Computed values

According to r2SCAN+rVV10, Na2Ba3PaS6 (space group #12) has an energy above hull of 50 meV/atom, a cohesive energy of 4.90 eV/atom, a density of 4.37 g/cm³ and a formation energy with spin-orbit coupling of -2.045 eV/atom. At the r2SCAN with spin–orbit coupling level, NbSe2Cl2 (space group #2) shows a valence spin splitting of 0.00 meV, a valence spin splitting coefficient α of 0.00 eV Å, a conduction spin splitting of 0.00 meV and a conduction spin splitting coefficient α of 0.00 eV Å. According to r²SCAN, glassy In–Ga–O (28.8 at.% In, 11.2 at.% Ga and 60 at.% O) (remark: a learned potential made the glass) has a static dielectric constant of 14.969. According to r²SCAN, La3Ni2B2N3 (space group #139) has a density of 7.06 g/cm³, an energy above competing phases of 14 meV/atom, a cohesive energy of 5.93 eV/atom and a states at Fermi level of 0.35 per eV per atom. In experiments on it, the density is 6.942 g/cm³ (tetragonal, calculated from X-ray cell). At the r2SCAN+rVV10 level, Cs2PbNpS4 (space group #10) shows an electron density of states mass of 11 m_e, an effective density of conduction states at 300 K of 9e+20 per cm³, a distance to the next conduction band of its spin of 0.05 eV, a hole mass of 0.85 m_e, a hole density of states mass of 1.3 m_e and an effective density of valence states at 300 K of 3.6e+19 per cm³. At the r2SCAN+rVV10 level, amorphous As7Se60S33 (remark: a learned potential made the glass) shows an electronic dielectric constant of 6.06 and a static dielectric constant of 7.01. According to r²SCAN, BaZn2F7 (space group Cmmm) has a quadrupole coupling size (Zn) of 3.47 MHz and a highest NQR line (Zn) of 0.939 MHz. According to r2SCAN+U, natisite-type Li2VSiO5 has a mean phonon frequency (Li) of 335 cm-1, a mean phonon frequency (V) of 367 cm-1, a mean phonon frequency (Si) of 585 cm-1 and a mean phonon frequency (O) of 487 cm-1. At the r2SCAN+rVV10 with HSE06 band edges level, interstitial tellurium in wurtzite MgTe (in the growth that favours it most) shows a formation energy with Fermi level at valence band top (charge +4) of 1.47 eV, a formation energy with Fermi level at valence band top (charge +3) of 1.02 eV, a formation energy with Fermi level at valence band top (charge +2) of 0.57 eV, a formation energy with Fermi level at valence band top (charge +1) of 0.98 eV, a formation energy with Fermi level at valence band top (charge 0) of 1.58 eV and a formation energy with Fermi level at valence band top (charge -2) of 6.32 eV. According to r2SCAN+rVV10, Sr3GaSb3 (space group #14) has a bulk over shear modulus of 1.64, a longitudinal sound speed of 3.80 km/s, a transverse sound speed of 2.20 km/s, a mean sound speed of 2.45 km/s, a Debye temperature of 226 K and a minimum lattice thermal conductivity of 0.44 W/(m K). As measured, it has a longitudinal speed of sound of 3.75 km/s (polycrystal, 98% dense, 300 K, ultrasonic) and a transverse speed of sound of 2.13 km/s (polycrystal, 98% dense, 300 K, ultrasonic). At the r²SCAN level, the (130) surface of ScGe2 (space group Cmcm) shows a surface energy of 1.07 J/m². According to GLLB-SC, KAg3ZrSe2S2 (space group #35) (+2% biaxial strain in the (001) plane) has a calculated smallest direct gap of 3.030 eV. At the r²SCAN level, EuMn4Al8 (space group #139) shows a quadrupole coupling size (Mn) of 48.7 MHz and a highest NQR line (Mn) of 14.5 MHz. At the PBEsol+DMFT level, the (1 0 0) surface plane of SmCoSb2 (space group #129) (8.6 Å film) shows a largest lasting moment of a d shell in the paramagnet of 0.443 μB, a largest instantaneous moment of a d shell of 1.453 μB and a mass enhancement of the quasiparticles of 1.448. At the r²SCAN level, SrCuGa2Al (space group I-4m2) shows a density of states within about 0.4 eV of the Fermi level of 0.346 states/eV per atom. At the PBEsol+DMFT level, TiAuAl (space group #216) (on the lattice of ZrAuAl) shows a largest lasting moment of a d shell in the paramagnet of 0.069 μB and a largest instantaneous moment of a d shell of 1.655 μB. At the HSE level, interstitial Zr in Zr3SiO8 (space group I-42m) (remark: further charges may be stable) shows a transition level above valence band (+5/+4) of 0.11 eV, a transition level below conduction band (+5/+4) of 5.55 eV, a transition level above valence band (+4/+2) of 3.47 eV, a transition level below conduction band (+4/+2) of 2.18 eV, a transition level above valence band (+2/+1) of 4.82 eV and a transition level below conduction band (+2/+1) of 0.83 eV. At the r²SCAN level, LiIr2H6 (space group #225) shows a Bader charge of H of -0.23 e. At the GGA-PBEsol level, the (11-20) surface plane of Nb3CrAl2C2 (space group #156) (4.6 Å film) shows a mean distance to the nearest neighbour of 2.182 Å, a distance between the film's outermost nuclei of 3.010 Å and a shortest distance between two atoms of 1.928 Å. At the r2SCAN+rVV10 level, iodine on the tellurium site (site 2 of 4) in NbMo3Se4Te4 (space group #156) (25% I) (remark: doubtful: the average over energy may be far from the value at the Fermi level itself, and can even change the other way) shows a density of states within about 0.4 eV of the Fermi level of 0.194 states/eV per atom. At the r²SCAN level, Ti5WRu4 (space group #123) shows a density of states within about 0.2 eV of the Fermi level of 0.411 states/eV per atom. At the LDA level, Mo3AlGa2Sb3 (space group #42) shows a density of states within about 0.4 eV of the Fermi level of 0.245 states/eV per atom. At the r2SCAN+rVV10 level, Sr2CaBiP (space group P4/mmm) shows a shear modulus of 26.5 GPa, a Young's modulus of 63.9 GPa, a Poisson ratio of 0.21, a density of 4.26 g/cm³, a hydrostatic bulk modulus of 36.2 GPa and a universal anisotropy index of 1.0. According to r²SCAN, AlCr2TiN4 (space group #74) has a largest atomic moment of 2.30 μB, a magnetisation of 0.33 T, a size of the spin polarisation at Fermi level of 86 % and a lead of parallel spins over the best other order of -28 meV per magnetic atom. According to r²SCAN, Mn2FeGe5 (space group #118) has a field gradient Vzz (Fe) of 1.90 ×10²¹ V/m². At the r2SCAN+rVV10 shifted to the HSE06 gap level, C17H15NO2S (space group #2) shows a refractive index at long wavelengths of 1.80, an electronic permittivity of 3.24, a refractive index at 589 nm of 1.85, a birefringence at long wavelengths of 0.201, a birefringence at 589 nm of 0.228 and a Abbe number of 21. At the r²SCAN level, AlGeO3 (space group P-31m) shows a volume of 11.7 Å³ per atom. According to HSE, the (001) surface of CuAlGeS4 (space group I-4) (ending in 2 S over CuAl, from the bulk band edges) has a surface ionization energy of 6.67 eV. According to r²SCAN, Cs2PdTe2 (space group Immm) has an electron effective mass of 0.65 electron masses. At the r²SCAN level, BaCuTeO6 (space group #149) shows a bulk over shear modulus of 2.33, a longitudinal sound speed of 5.25 km/s, a transverse sound speed of 2.75 km/s, a mean sound speed of 3.07 km/s, a Debye temperature of 373 K and a minimum lattice thermal conductivity of 1.0 W/(m K). At the r2SCAN+rVV10 level, bilayer NbFeTe2 shows a normal stiffness of 58.4 GPa/nm, a shear stiffness of 11.6 GPa/nm and a gap between the layers' outermost nuclei of 2.84 Å. According to r²SCAN, HfNi4P2 (space group #136) has a nearest neighbours (Ni–P) of 2.22 Å and a nearest neighbours (Hf–P) of 2.73 Å.